PET-OMAD-S (machine-learned potential) gives TiRhPdCu in Pmmm a minimum optical phonon frequency ω_min at the Γ point (imaginary modes negative) of 137.0 cm^-1, an average linear thermal expansion coefficient at 300 K of 11.52 10⁻⁶/K, a Grüneisen coefficient at a temperature of 300 K of 2.281, an isobaric heat capacity Cp at T = 300 K of 96.28 J/(mol K) and a standard entropy at 298.15 K of 127.68 J/(mol K).
r²SCAN predicts that ScVB₄ in P6/mmm has a minimum optical phonon frequency ω_min at the Γ point (imaginary modes negative) of 269.6 cm^-1, an average linear thermal expansion coefficient at 300 K of 5.343 10⁻⁶/K, an in-plane (⊥ c) coefficient of linear thermal expansion at 300 K of 4.047 10⁻⁶/K, a linear expansion coefficient α∥c at 300 K of 7.934 10⁻⁶/K, a Grüneisen coefficient at a temperature of 300 K of 1.326 and an isobaric heat capacity Cp at T = 300 K of 91.74 J/(mol K).
GGA-PBEsol predicts that Sr2CuO2I in R-3m has a minimum optical phonon frequency ω_min at the Γ point (imaginary modes negative) of 54.31 cm^-1, an average ε∞ of 4.220, an average linear thermal expansion coefficient at 300 K of 11.72 10⁻⁶/K, a Grüneisen coefficient at a temperature of 300 K of 1.113, an isobaric heat capacity Cp at T = 300 K of 134.40 J/(mol K) and a standard entropy at 298.15 K of 200.76 J/(mol K).
r²SCAN predicts that CdO in P6₃/mmc has a minimum optical phonon frequency ω_min at the Γ point (imaginary modes negative) of 95.61 cm^-1, an average linear thermal expansion coefficient at 300 K of 7.884 10⁻⁶/K, a Grüneisen coefficient at a temperature of 300 K of 1.228, an isobaric heat capacity Cp at T = 300 K of 43.66 J/(mol K) and a standard entropy at 298.15 K of 55.18 J/(mol K). In experiments on CdO (Fm-3m), the linear thermal expansion coefficient is 14.33 10⁻⁶/K (305 to 1005 K) and the heat capacity is 43.43 J/(mol K). In experiments on CdO (monteponite, Fm-3m), the standard entropy is 54.8 J/(mol K) (298.15 K).
GGA-PBEsol predicts that YCuSe₂ in C2/m has a minimum optical phonon frequency ω_min at the Γ point (imaginary modes negative) of 73.17 cm^-1, an average linear thermal expansion coefficient at 300 K of 13.46 10⁻⁶/K, a Grüneisen coefficient at a temperature of 300 K of 1.267, an isobaric heat capacity Cp at T = 300 K of 97.08 J/(mol K) and a standard entropy at 298.15 K of 148.64 J/(mol K).
GGA-PBEsol predicts that WMoRh₂ in P4/mmm has a minimum optical phonon frequency ω_min at the Γ point (imaginary modes negative) of 127.3 cm^-1, an average linear thermal expansion coefficient at 300 K of 6.758 10⁻⁶/K, an in-plane (⊥ c) coefficient of linear thermal expansion at 300 K of 5.838 10⁻⁶/K, a linear expansion coefficient α∥c at 300 K of 8.597 10⁻⁶/K, a Grüneisen coefficient at a temperature of 300 K of 2.274 and an isobaric heat capacity Cp at T = 300 K of 97.08 J/(mol K).
r²SCAN gives GaB₂NAs₂ in P3m1 a minimum optical phonon frequency ω_min at the Γ point (imaginary modes negative) of 106.9 cm^-1, an average linear thermal expansion coefficient at 300 K of 4.457 10⁻⁶/K, an in-plane (⊥ c) coefficient of linear thermal expansion at 300 K of 4.797 10⁻⁶/K, a linear expansion coefficient α∥c at 300 K of 3.777 10⁻⁶/K, a Grüneisen coefficient at a temperature of 300 K of 0.889 and an isobaric heat capacity Cp at T = 300 K of 104.70 J/(mol K).
PET-OMAD-S (machine-learned potential) gives Sr₂CaS₃ in P3̄m1 a minimum optical phonon frequency ω_min at the Γ point (imaginary modes negative) of 90.75 cm^-1, an average linear thermal expansion coefficient at 300 K of 14.02 10⁻⁶/K, an in-plane (⊥ c) coefficient of linear thermal expansion at 300 K of 12.96 10⁻⁶/K, a linear expansion coefficient α∥c at 300 K of 16.16 10⁻⁶/K, a Grüneisen coefficient at a temperature of 300 K of 1.483 and an isobaric heat capacity Cp at T = 300 K of 143.58 J/(mol K).
GGA-PBEsol gives wurtzite MgSe a minimum optical phonon frequency ω_min at the Γ point (imaginary modes negative) of 53.87 cm^-1, an average linear thermal expansion coefficient at 300 K of 4.049 10⁻⁶/K, a Grüneisen coefficient at a temperature of 300 K of 0.399, an isobaric heat capacity Cp at T = 300 K of 46.06 J/(mol K) and a standard entropy at 298.15 K of 66.84 J/(mol K). In the lab, MgSe (phase not stated) shows a standard entropy of 62.8 J/(mol K) (298 K). In the lab, MgSe (rock salt, Fm-3m) shows a heat capacity of 47.98 J/(mol K) (298 K).
GGA-PBEsol predicts that Cd2SeTe in I-42d has a minimum optical phonon frequency ω_min at the Γ point (imaginary modes negative) of 37.11 cm^-1, an average linear thermal expansion coefficient at 300 K of 4.222 10⁻⁶/K, a Grüneisen coefficient at a temperature of 300 K of 0.455, an isobaric heat capacity Cp at T = 300 K of 97.04 J/(mol K) and a standard entropy at 298.15 K of 182.08 J/(mol K).
PET-OMAD-S (machine-learned potential) predicts that Sc₃Al₂N₅ in Immm has a minimum optical phonon frequency ω_min at the Γ point (imaginary modes negative) of 113.5 cm^-1, an average linear thermal expansion coefficient at 300 K of 8.902 10⁻⁶/K, a Grüneisen coefficient at a temperature of 300 K of 1.919, an isobaric heat capacity Cp at T = 300 K of 186.3 J/(mol K) and a standard entropy at 298.15 K of 149.1 J/(mol K).
r²SCAN predicts that Sc₂AlN₃ in P2₁/m has a minimum optical phonon frequency ω_min at the Γ point (imaginary modes negative) of 175.0 cm^-1, an average linear thermal expansion coefficient at 300 K of 8.069 10⁻⁶/K, a Grüneisen coefficient at a temperature of 300 K of 1.871, an isobaric heat capacity Cp at T = 300 K of 110.82 J/(mol K) and a standard entropy at 298.15 K of 86.34 J/(mol K).
GGA-PBEsol predicts that Sr₂CuO₂Cl in R3̄m has a minimum optical phonon frequency ω_min at the Γ point (imaginary modes negative) of 58.12 cm^-1, an average ε∞ of 3.738, an average linear thermal expansion coefficient at 300 K of 11.71 10⁻⁶/K, a Grüneisen coefficient at a temperature of 300 K of 1.117, an isobaric heat capacity Cp at T = 300 K of 132.84 J/(mol K) and a standard entropy at 298.15 K of 184.08 J/(mol K).
PET-OMAD-S (machine-learned potential) gives MgSiO₃ in C2/m a minimum optical phonon frequency ω_min at the Γ point (imaginary modes negative) of 152.8 cm^-1, an average linear thermal expansion coefficient at 300 K of 10.48 10⁻⁶/K, a Grüneisen coefficient at a temperature of 300 K of 1.383, an isobaric heat capacity Cp at T = 300 K of 82.95 J/(mol K) and a standard entropy at 298.15 K of 66.10 J/(mol K). Measurements on MgSiO3 (Pbca) find a Grüneisen parameter of 1.05 (single crystal, 295 K). Measurements on MgSiO3 (enstatite, Pbca) find a heat capacity of 81.95 J/(mol K) (298 K) and a standard entropy of 67.9 J/(mol K) (298 K). Measurements on MgSiO3 (orthoenstatite, Pbca) find a linear thermal expansion coefficient of 12 10⁻⁶/K (mean up to 1000 C, approximate).
GGA-PBEsol predicts that Ta3Ag in Pm-3n has a minimum optical phonon frequency ω_min at the Γ point (imaginary modes negative) of 76.06 cm^-1, an average linear thermal expansion coefficient at 300 K of 7.960 10⁻⁶/K, a Grüneisen coefficient at a temperature of 300 K of 2.006, an isobaric heat capacity Cp at T = 300 K of 101.56 J/(mol K) and a standard entropy at 298.15 K of 166.80 J/(mol K).
r²SCAN predicts that IrIn₂ in Fm3̄m has a minimum optical phonon frequency ω_min at the Γ point (imaginary modes negative) of 143.9 cm^-1, an average linear thermal expansion coefficient at 300 K of 9.510 10⁻⁶/K, a Grüneisen coefficient at a temperature of 300 K of 1.811, an isobaric heat capacity Cp at T = 300 K of 74.79 J/(mol K) and a standard entropy at 298.15 K of 124.23 J/(mol K).
r²SCAN predicts that PtNiAl2 in Fm-3m has a minimum optical phonon frequency ω_min at the Γ point (imaginary modes negative) of 126.2 cm^-1, an average linear thermal expansion coefficient at 300 K of 11.72 10⁻⁶/K, a Grüneisen coefficient at a temperature of 300 K of 2.347, an isobaric heat capacity Cp at T = 300 K of 94.12 J/(mol K) and a standard entropy at 298.15 K of 124.04 J/(mol K).
r²SCAN predicts that YHf₂B₆ in P6/mmm has a minimum optical phonon frequency ω_min at the Γ point (imaginary modes negative) of 157.4 cm^-1, an average linear thermal expansion coefficient at 300 K of 5.411 10⁻⁶/K, a Grüneisen coefficient at a temperature of 300 K of 1.395, an isobaric heat capacity Cp at T = 300 K of 151.29 J/(mol K) and a standard entropy at 298.15 K of 127.98 J/(mol K).
GGA-PBEsol predicts that Mg₂LaAs₂ in P3̄m1 has a minimum optical phonon frequency ω_min at the Γ point (imaginary modes negative) of 118.8 cm^-1, an average linear thermal expansion coefficient at 300 K of 12.06 10⁻⁶/K, a Grüneisen coefficient at a temperature of 300 K of 1.443, an isobaric heat capacity Cp at T = 300 K of 119.95 J/(mol K) and a standard entropy at 298.15 K of 168.50 J/(mol K).
PET-OMAD-S (machine-learned potential) predicts that AlBN2 in Pmn21 has a minimum optical phonon frequency ω_min at the Γ point (imaginary modes negative) of 291.4 cm^-1, an average linear thermal expansion coefficient at 300 K of 3.215 10⁻⁶/K, a Grüneisen coefficient at a temperature of 300 K of 0.913, an isobaric heat capacity Cp at T = 300 K of 51.32 J/(mol K) and a standard entropy at 298.15 K of 30.556 J/(mol K).
PET-OMAD-S (machine-learned potential) predicts that PdSO₄ in C2/c has a minimum optical phonon frequency ω_min at the Γ point (imaginary modes negative) of 103.1 cm^-1, an average linear thermal expansion coefficient at 300 K of 4.508 10⁻⁶/K, a Grüneisen coefficient at a temperature of 300 K of 0.192, an isobaric heat capacity Cp at T = 300 K of 98.88 J/(mol K) and a standard entropy at 298.15 K of 107.70 J/(mol K).
GGA-PBEsol gives GeSi₁₁ in Pmm2 a minimum optical phonon frequency ω_min at the Γ point (imaginary modes negative) of 93.05 cm^-1, an average linear thermal expansion coefficient at 300 K of 2.234 10⁻⁶/K, a Grüneisen coefficient at a temperature of 300 K of 0.370, an isobaric heat capacity Cp at T = 300 K of 242.9 J/(mol K) and a standard entropy at 298.15 K of 251.4 J/(mol K).
r²SCAN predicts that half-Heusler ZrIrAs in F4̄3m has a minimum optical phonon frequency ω_min at the Γ point (imaginary modes negative) of 169.3 cm^-1, an average linear thermal expansion coefficient at 300 K of 6.817 10⁻⁶/K, a Grüneisen coefficient at a temperature of 300 K of 1.716, an isobaric heat capacity Cp at T = 300 K of 71.22 J/(mol K) and a standard entropy at 298.15 K of 97.50 J/(mol K).
PET-OMAD-S (machine-learned potential) gives BaZnAsF in P4/nmm a minimum optical phonon frequency ω_min at the Γ point (imaginary modes negative) of 68.45 cm^-1, an average linear thermal expansion coefficient at 300 K of 18.37 10⁻⁶/K, a Grüneisen coefficient at a temperature of 300 K of 1.489, an isobaric heat capacity Cp at T = 300 K of 97.48 J/(mol K) and a standard entropy at 298.15 K of 148.88 J/(mol K).